CaCu9In2 [R-3m] by DFT-r2SCAN -> nearest-neighbour spacing d(Cu–Cu) 2.46 Å, shortest Cu–In distance 2.85 Å, shortest Ca–Cu distance 2.90 Å
V3S2Se4 [P3m1] by rev-vdW-DF2 -> net magnetization 0.26 μ_B/atom
YAlSe3 [Pm] by r2SCAN and r2SCAN+rVV10 -> maximum Pockels coefficient r_max 3.69 pm/V, maximum electro-optic figure of merit n³r 43.5 pm/V, largest n³r divided by the dielectric constant along the field 3.42 pm/V
Ti5Ge3 [P63/mcm] by PET-OMat (a learned potential that was trained on PBE), at its own relaxed structure and not DFT's -> volume per atom 16.2 Å^3/atom; vs measured: volume = 16.06 Å³/atom (diffraction)
Zn2CuTl3F9 [C2/m] by DFT-r2SCAN -> distance to the convex hull 13 meV/atom, cohesive energy 3.59 eV/atom, mass density 7.69 g cm⁻³, E_form (SOC) -2.150 eV/atom
SrAsH [P21/m] by DFT-r2SCAN -> formation enthalpy -0.88 eV/atom
Cu2Te2Se [P-1] by DFT-r2SCAN -> formation enthalpy -0.01 eV/atom
TmCs3Sb2 [Ibam] by DFT-r2SCAN (remark: 4f moments left out) -> net magnetization 0.00 μ_B/atom
a-Ni59Nb28Si13 by DFT-r2SCAN (remark: a learned potential made the glass) -> ρ 8.356 g cm⁻³, energy of formation -0.267 eV/atom
Al4Ga2O9 [P-3c1], holes by r2SCAN + SOC -> (S²σ/τ)_max at T = 300 K 19 ×10¹⁰ W/(m K² s), (S²σ/τ)_max at T = 600 K 29 ×10¹⁰ W/(m K² s)
YAg2Si2 [I4/mmm] by DFT-r2SCAN (remark: metallic, and in good metals electrons carry most of the heat) -> electronic thermal conductivity κe at 300 K estimated using the Wiedemann-Franz law 62 W/m·K, Pugh's ratio B/G 1.81, speed of sound (longitudinal) 5.32 km s⁻¹, speed of sound (transverse waves) 3.00 km s⁻¹, average sound speed v_avg 3.34 km s⁻¹, Debye temperature 376 K, amorphous limit of the lattice thermal conductivity 0.90 W/m·K
Rh6TiSc [P4/mmm] by DFT-r2SCAN -> mean atoms-in-molecules (AIM) basin volume for Sc 9.2 Å3, mean atoms-in-molecules (AIM) basin volume for Ti 8.8 Å3, mean atoms-in-molecules (AIM) basin volume for Rh 16.2 Å3
YLa2As3 [I4/mmm] by r2SCAN+rVV10 -> mean atoms-in-molecules (AIM) basin volume for La 22.3 Å3, mean atoms-in-molecules (AIM) basin volume for Y 16.8 Å3, mean atoms-in-molecules (AIM) basin volume for As 35.3 Å3
GaHg2AgTe4 [I-42m] by DFT (LDA) -> lowest ω_opt(Γ) (< 0 if imaginary) 26.44 cm⁻¹
SnCdPb2S4 [P4mm], ε_biax = +1.5% in the (001) plane by DFT (LDA) -> calculated VBM–CBM gap 0.00 eV
(1 1 0) BiYO4 surface [C2/c], top layer O, then Y, from the bulk band edges by DFT-HSE06 -> surface electron affinity (EA) 4.33 eV
Pd4Co5 [I4/mmm] by WC -> density of states within about 0.2 eV of the Fermi energy 0.947 states/eV per atom, spin polarisation in the vicinity of the Fermi level -70.81 %, maximum local spin moment 1.914 Bohr magnetons
VAg3S4 [Pmn21] by HSE06 + SOC -> undoped Seebeck coefficient at 900 K in the density-of-states scattering model 725 μV/K
HoNaP4O12 [P21/c] by DFT-r2SCAN (remark: 4f levels left out) -> distance to the convex hull 0.0 meV/atom, mass density 3.73 g cm⁻³
Co(BF4)F [C2/c] by r2SCAN+U -> average on-site force constant of Co 212 N/m, average on-site force constant of B 585 N/m, average on-site force constant of F 208 N/m
Ba3Al2Te6 [C2/c] by r2SCAN+rVV10 -> stiffness matrix element C46 -1.0 GPa
NpTlLiS3 [Cmcm] by DFT-r2SCAN -> cohesive energy 4.27 eV/atom, mass density 6.14 g cm⁻³, E_form (SOC) -1.407 eV/atom
HgV4O10 [Amm2], at the lattice parameters of V4ZnO10 by PBEsol+DMFT -> largest persistent d-electron local moment in the paramagnet 0.984 Bohr magnetons, instantaneous d-shell moment (maximum over sites) 1.616 Bohr magnetons
UKS3 [I4/mcm] by DFT-r2SCAN -> B0 49 GPa
CoLa2CaO6 [P21/c] by r2SCAN+U -> stiffness matrix element C46 10.8 GPa
Cr5CsS8 [C2/m] by DFT-r2SCAN -> formation enthalpy -1.15 eV/atom
Na2SnGe2O8H2 [P-1], holes by r2SCAN + SOC (remark: The holes are so heavy that they may hop rather than move in bands, which the calculation assumes) -> Seebeck coefficient at 900 K and a carrier concentration of 1e+18 cm⁻³ 819 μV/K, Seebeck coefficient at 900 K and a carrier concentration of 1e+19 cm⁻³ 621 μV/K, Seebeck coefficient at 900 K and a carrier concentration of 1e+20 cm⁻³ 422 μV/K, Seebeck coefficient at 900 K and a carrier concentration of 1e+21 cm⁻³ 226 μV/K
MnCuNaSe2 [P3m1] by DFT-r2SCAN -> effective mass of conduction electrons within the a–b plane 0.21 m0, electron effective mass along c 0.32 m0
PbGa2UBr8 [P2/m] by r2SCAN+U shifted to the HSE06 gap -> calculated optical absorption onset relative to Eg 0.14 eV, direct absorption onset at α = 10 μm⁻¹ 4.26 eV, direct absorption coefficient at 589 nm 0.00 per μm, maximum theoretical PV efficiency for a 0.5-micrometer-thick absorber (direct absorption only) 17.0 %
RbBS3 [P21/c], fluorine substitutional on sulfur (F_S), Wyckoff position 4e at (0.06, 0.7, 0.87) by DFT-HSE06 -> E(+1/-1) - E_VBM 1.35 eV, E_CBM - E(+1/-1) 2.12 eV
V6C3P [R3] by DFT-PBEsol -> volume per atom 10.9 Å^3/atom
Nb2Se9 [P-1], electrons by r2SCAN + SOC (remark: The undoped crystal's own electrons and holes change the coefficient by 10 μV/K or more up to 10¹⁹ per cm³ at 900 K, and the second set's often at heavier doping and lower temperature too. Those values hang on the gap, and on giving electrons and holes the same relaxation time. r2SCAN usually makes a gap too narrow. HSE06 gives these bands a gap of 1.48 eV) -> Seebeck coefficient at 600 K and a carrier concentration of 1e+18 cm⁻³ -696 μV/K, Seebeck coefficient at 600 K and a carrier concentration of 1e+19 cm⁻³ -502 μV/K, Seebeck coefficient at 600 K and a carrier concentration of 1e+20 cm⁻³ -305 μV/K, Seebeck coefficient at 600 K and a carrier concentration of 1e+21 cm⁻³ -114 μV/K